DFT results

## Y2Se2S [Cmcm]
r²SCAN results
electron polaron coupling constant α: 1.35
binding energy of the electron polaron: 41 meV
polaron mass for electrons: 0.73 m_0
Fröhlich polaron coupling constant for holes: 1.34
hole polaron stabilization energy: 41 meV
effective mass of the hole polaron: 0.72 m_0

## KSr2SbCl8 [P2/m]
HSE results
calculated bandgap energy: 3.92 eV

## triclinic ordered Hf0.75Zr0.25O2 [P-1, triclinic]
HSE results
magnetization M: 0.00 μB per atom

## hexagonal Nb3Ta2C2N3 [P-6m2, hexagonal]
MACE-MPA-0 (machine-learned potential) results
E_form: -0.73 eV atom⁻¹

## FeNiSb4 [P2/m]
r²SCAN results
N_3d(E_F) of Fe in states/(eV·Fe atom): 0.45
N_3d(E_F) of Ni in states/(eV·Ni atom): 0.18
N_5s(E_F) of Sb in states/(eV·Sb atom): 0.021
N_5p(E_F) of Sb in states/(eV·Sb atom): 0.16

## triclinic ZnMnY4 [P-1, triclinic]
r²SCAN results
abs(C_Q) for Zn: 6.88 MHz
highest pure quadrupole resonance frequency of zinc: 2.05 MHz

## Y4CoCr3O12 [P-1]
r²SCAN+U results
average phonon frequency of the Y atoms: 186 cm⁻¹
average phonon frequency of the Co atoms: 316 cm⁻¹
average phonon frequency of the Cr atoms: 329 cm⁻¹
average phonon frequency of the O atoms: 448 cm⁻¹

## orthorhombic CuNbSi [Pnma, orthorhombic]
r²SCAN results
unscreened free-carrier plasma energy ħω_p: 2.15 eV
minimum unscreened ħω_p over polarizations: 1.96 eV
lowest plasmon energy: 19.86 eV
solar energy absorption of an opaque layer: 47 %
luminous transmittance T_lum for a 10 nm thin film: 23 %
width of the hyperbolic region: 0.00 eV

## orthorhombic Ga2Ba2O5 [Imma, orthorhombic]
r²SCAN results
remark: has imaginary modes; without LO-TO splitting
highest Γ-point phonon frequency: 867 cm⁻¹

## rhombohedral Co12DyB6 [R-3m, rhombohedral]
r²SCAN results
E_form: -0.25 eV atom⁻¹

## orthorhombic Sn2Pt3 [Cmcm, orthorhombic]
r²SCAN results
total DOS at the Fermi energy calculated with SOC: 0.37 per eV per atom

## Sc2CoAl4Si2 [I4/mmm]
r²SCAN results
electron occupation of the 3p subshell per silicon atom: 3.2
DOS-weighted average of E − E_F over occupied Si 3p states: -3.14 eV

## hexagonal IrCr3Hf2 [P63/mmc, hexagonal]
r²SCAN results
volume-specific absorption cross-section σ_abs/V of a small sphere in H₂O (400–700 nm): 11 μm²/μm³
volume-specific absorption cross-section σ_abs/V of a small sphere in H₂O (700–1350 nm): 3.8 μm²/μm³

## monoclinic V2MgO6 [P21, monoclinic]
HSE results
calculated minimum direct band gap: 2.77 eV
calculated electronic band gap E_g with SOC included: 2.77 eV

## CsSc(SeO3)2 [Pnma]
r²SCAN+rVV10 results
calculated bandgap energy: 4.72 eV
experiment: optical gap 5.2 eV (298 K, UV-vis diffuse reflectance)

## RbSmO2 [R-3m], N on O's site, in the growth that favours it most
r²SCAN with HSE06 band edges results
formation energy E_f of the defect with charge +2 for a Fermi level at the top of the valence band: 0.15 eV
formation energy E_f of the defect with charge +1 for a Fermi level at the top of the valence band: 0.83 eV
formation energy E_f of the defect with charge 0 for a Fermi level at the top of the valence band: 2.29 eV
formation energy E_f of the defect with charge -1 for a Fermi level at the top of the valence band: 4.67 eV

## cubic SnRhZr6 [Pm-3, cubic]
r²SCAN results
total DOS at the Fermi energy calculated with SOC: 1.20 per eV per atom

## orthorhombic Hf2LaLiN4 [Cmcm, orthorhombic]
r²SCAN results
energy above the hull (EAH): 0.0 meV atom⁻¹
atomization energy per atom: 6.41 eV atom⁻¹
mass density: 9.43 g/cm3
DFT+SOC formation energy: -1.739 eV atom⁻¹

## filled skutterudite Fe4ThP12, temperature: 600 K
r²SCAN results
upper cut-off frequency enclosing 50% of the integrated spectral thermal conductivity κ(ω) for 100 nm grains: 191 cm⁻¹
upper cut-off frequency enclosing 90% of the integrated spectral thermal conductivity κ(ω) for 100 nm grains: 277 cm⁻¹

## monoclinic Al8Pd2Co [C2/m, monoclinic]
r²SCAN results
average volume per atom: 15.2 Å3/atom

## triclinic V3Cu5RbO13 [P-1, triclinic]
r²SCAN+U results
average volume per atom: 12.2 Å3/atom

## trigonal ordered Mg0.125Zn0.875S0.75Se0.25 [P3m1, trigonal]
r²SCAN results
E_form: -1.03 eV atom⁻¹

## monoclinic FeMnSc2Ge2C [Cm, monoclinic]
r²SCAN results
magnetization M: 0.00 μB per atom

## Al2Mo3O12 [Pbcn], O vacancy, site 8d at 0.24 0.18 0.49, in the growth that favours it most
r²SCAN with HSE06 band edges results
E_form (E_F at midgap): 1.70 eV

## rhombohedral TiScP2 [R-3m, rhombohedral], under an applied pressure of 10 GPa
GGA-PBEsol results
wavenumber of the lowest-lying optical phonon at the Brillouin zone centre (negative if imaginary): 238.6 cm⁻¹

## alpha-SnS [Pnma, orthorhombic], biaxially strained by -1.2% in the (010) plane
r²SCAN results
calculated min. direct gap: 1.388 eV
experiment: unstrained SnS (alpha-SnS, orthorhombic Pnma): smallest direct gap 1.3 eV (single crystal, 300 K, spectroscopic ellipsometry)

## tetragonal Ga5Cu3Y2 [P-4m2, tetragonal]
r²SCAN results
plasma energy: 5.27 eV
rms band velocity at the Fermi level: 7.70 ×10⁵ m/s
electrical resistivity times electron MFP: 14.4 ×10⁻¹⁶ Ω m²
lowest free-carrier plasma energy: 5.13 eV
ω_p,max: 5.54 eV
resistivity–mean free path product along the best axis: 14.1 ×10⁻¹⁶ Ω m²

## MoSi2-type Au2Al [I4/mmm]
WC results
DOS within ~0.2 eV of E_F: 0.232 states/eV per atom
average Fermi velocity: 11.75 10⁵ m/s
G_H: 36.51 GPa
Hill-averaged Young's modulus: 101.8 GPa
ν_H: 0.394

## Ge, H-Sn pair (H_i–Sn_Ge)
HSE results
defect magnetic moment μ in the q = +1 state: 0 μ_B
defect magnetic moment μ in the q = -1 state: 0 μ_B

## trigonal AgFrGeF6 [P312, trigonal]
r²SCAN results
energy offset between the first and second valence bands: 0.00 eV

## cubic TiSrO3, H interstitial (H_i)
r²SCAN with HSE06 band edges results
remark: The perfect crystal gains by a distortion that a defect or a carrier set off in another calculation, so it is probably unstable at 0 K, and these numbers are for the undistorted form
trap level E_t − E_v (+1/0): 3.34 eV
trap depth E_c − E_t (+1/0): 0.00 eV

## trigonal PuRhInO6 [P-31c, trigonal]
r²SCAN shifted to the HSE06 gap results
calculated offset of the absorption onset above the band gap: 0.05 eV
direct absorption edge (α = 10 μm⁻¹): 1.88 eV
absorption coefficient at 589 nm from direct transitions: 12 per μm
ideal solar cell efficiency for a 0.5 μm thick absorber with direct absorption only: 25.1 %